formula & space group & system & method & remark & result & experimental value \\
\hline
tetragonal Y2ScMg3 & P4/mmm, no. 123 & - & DFT (r2SCAN) & - & shortest Sc–Mg bond length 3.15 Å; shortest Y–Mg bond length 3.29 Å & - \\
tetragonal LuNi4Sn2 & I4/mcm, no. 140 & - & r2SCAN+DMFT at 600 K with a fixed double counting, paramagnetic & - & calculated paramagnetic-phase band gap from dynamical mean-field theory 0.0 eV; DMFT mass enhancement 1.24; coefficient of the T-linear electronic heat capacity per formula unit in DMFT 11.0 mJ/(mol K²); largest unscreened (instantaneous) local moment along one axis within DMFT 0.95 μB; maximum single-axis long-lived local moment of the paramagnetic phase from DMFT 0.06 μB & - \\
cubic Zn4P6N12Te & I-43m, no. 217 & conduction-band electrons & r2SCAN + SOC & - & thermoelectric power (TEP) at 900 K with doping of 1e+18 per cubic centimetre -729 μV/K; thermoelectric power (TEP) at 900 K with doping of 1e+19 per cubic centimetre -531 μV/K; thermoelectric power (TEP) at 900 K with doping of 1e+20 per cubic centimetre -335 μV/K; thermoelectric power (TEP) at 900 K with doping of 1e+21 per cubic centimetre -155 μV/K & - \\
orthorhombic KFeHf2O6 & Amm2, no. 38 & - & WC & not the ground state & total magnetic moment per atom 0.50 μB/atom & - \\
tetragonal YRu2GeSi & I4mm, no. 107 & +3% equibiaxial strain in (001) & rMS-RPBEl & - & average volume per atom 17.7 Å3/atom & - \\
Fd-3m MgAl2O4(111) on C2/m NiPS3(001) & - & - & r2SCAN+rVV10 with HSE06 band edges & - & valence band offset ΔE_v (positive if lower in the substrate) 0.453 eV; conduction band offset ΔE_c (positive if lower in the substrate) 4.73 eV & - \\
tetragonal BaRh2GeAs & I4mm, no. 107 & -1.5% equibiaxial strain in (001) & DFT (r2SCAN) & - & lattice strain Δd/d_0 of the (001) planes 1.724 % & - \\
monoclinic Pd3Fe2Co & Cm, no. 8 & - & BEEF-vdW & - & total magnetic moment per atom 1.40 μB/atom & - \\
rhombohedral ordered Mg0.5Zn0.5O & R-3m, no. 166 & under +5.4% shear between [0001] and [11-20] & DFT-PBEsol & - & calculated lowest direct bandgap 2.869 eV & Mg0.5Zn0.5O (alloy, P63mc): band gap 4.5 eV (film) \\
rhombohedral Zr2PS2 & R-3m, no. 166 & - & r2SCAN+rVV10 & - & shortest Zr–S bond length 2.57 Å; shortest Zr–P bond length 2.64 Å & - \\
C9H22ClNO6 & P-1 & - & hybrid DFT (HSE06) & - & calculated bandgap 7.43 eV & - \\
half-Heusler MnCuSb & - & - & DFT (r2SCAN) & - & real permittivity ε′ at 633 nm 11; ε″(633 nm) 19 & - \\